Simulation summary

Within r2SCAN meta-GGA, monoclinic LaNbO4 is found to have a theoretical minimum direct band gap of 4.364 eV. Experiment gives it a band gap of 4.35 eV (monoclinic fergusonite, powder, UV-vis diffuse reflectance). Within DFT (PBE), monoclinic SrFeH8 in #11 is found to have a ρ of 3.04 g/cc, a signed distance to the hull of all other phases (positive above) of 19 meV atom⁻¹ and a cohesive energy of 2.68 eV atom⁻¹. LuAc2AlO6 in Fm-3m was studied in r2SCAN meta-GGA, where its ΔHf equals -3.62 eV atom⁻¹. tetragonal Zn3SeTe2 in #119 was studied in DFT (PBEsol), where its ΔHf equals -0.47 eV atom⁻¹. AgVF7 in P21/m was studied in r2SCAN+U, where its ρ equals 3.29 g/cc, its signed distance to the hull of all other phases (positive above) equals 48 meV atom⁻¹ and its density of states at the Fermi level equals 0.30 per eV per atom. Within WC, tetragonal TaRuRhCu in #99 is found to have a theoretical bandgap energy of 0.00 eV. orthorhombic TaO(AsO4) in #62 was studied in DFT (PBEsol), where its high-frequency dielectric constant ε∞ equals 4.09, its frequency of the softest optical mode at the Brillouin-zone center equals 29 cm-1, its highest optical phonon frequency for q → 0 including the nonanalytic term equals 1005 cm-1 and its average frequency ω_avg of the polar lattice vibrations equals 94 cm-1. Within r2SCAN meta-GGA, hexagonal Sc2PdAl3 in #194 is found to have a ΔHf of -0.74 eV atom⁻¹. Within r2SCAN meta-GGA, rock-salt PbSe in #225 (+1.6% (001) biaxial strain, out-of-plane dimension fixed) (remark: without LO-TO splitting) is found to have a highest optical phonon frequency at Γ of 26 cm-1. When unstrained PbSe (NaCl type, Fm-3m) is measured, the zone-centre TO phonon is 44 cm⁻¹ (77 K). cubic RuSe2 in #205 was studied in r2SCAN+rVV10, where its ρ equals 8.16 g/cc, its signed distance to the hull of all other phases (positive above) equals -204 meV atom⁻¹ and its cohesive energy equals 4.58 eV atom⁻¹. In experiments on RuSe2 (Pa-3), the density is 8.25 g/cm³ (pyrite) and the cohesive energy is 4.59 eV per atom (heats of formation). trigonal Li5(CN2)N in #156 (treated as non-magnetic) was studied in r2SCAN meta-GGA, where its ρ equals 1.70 g/cc and its cohesive energy equals 3.90 eV atom⁻¹. Within r2SCAN+rVV10, Te2I in P4/mmm is found to have a cell volume per atom of 33.5 A^3/atom. In the lab, Te2I (Pnma) shows a volume of 35.98 Å³/atom (diffraction). Within r2SCAN+rVV10, ScCr2Ga in Fm-3m is found to have an effective mass of electrons of 0.71 m_e. Within HSE06 hybrid DFT, rhombohedral AlBP2 in #160 (uniaxial strain ε = -2% along [11-20]) is found to have a theoretical minimum direct band gap of 2.248 eV. orthorhombic AlSbO4 in #65 was studied in r2SCAN meta-GGA, where its 58.4 nm reflectivity calculated with time-dependent DFT equals 21.9 %, its 30.4 nm reflectivity calculated with time-dependent DFT equals 1.05 %, its absorption length at 58.4 nm (TDDFT) equals 6.1 nm and its absorption length at 30.4 nm (TDDFT) equals 15.9 nm. Mn2MoO4 in C2/m was studied in r2SCAN+U, where its ρ equals 5.10 g/cc. monoclinic Tl3SbO3 in #14 was studied in HSE06 hybrid DFT, where its theoretical bandgap energy equals 2.40 eV. cubic As4XeKrO6 in #216 was studied in vdW-DF3-opt2, where its cell volume per atom equals 25.4 A^3/atom. Within rSCAN, cubic HfPtSi in #216 (+0.75% equibiaxial strain in (111)) is found to have a strain-induced change in total energy of 2.049 meV atom⁻¹ and an average in-plane stress (σxx + σyy)/2 (tensile > 0) of 2.366 GPa. GeH3AsO6 in P63 was studied in r2SCAN+rVV10, where its ΔHf equals -1.34 eV atom⁻¹. Within PBEsol on HSE06 bands+SOC, MgZnO2 in R3m is found to have an isotropic average of the electron mobility at room temperature of 197.6 cm²/(V s), a μe in the basal plane at room temperature of 196.8 cm²/(V s), a c-axis electron mobility at room temperature of 199.1 cm²/(V s), an electron mobility μn (avg. in strained plane, T = 300 K) of 196.8 cm²/(V s) and an electron mobility μe normal to the strain plane at room temperature of 199.1 cm²/(V s). trigonal MoVC2 in #164 was studied in r2SCAN meta-GGA, where its ΔHf equals -0.15 eV atom⁻¹. orthorhombic SrAl2TiO6 in #63 was studied in r2SCAN meta-GGA, where its magnetic moment equals 0.00 μ_B/atom. triclinic K5Co2F12 in #1 was studied in r2SCAN+U, where its ρ equals 3.00 g/cc and its signed distance to the hull of all other phases (positive above) equals 31 meV atom⁻¹.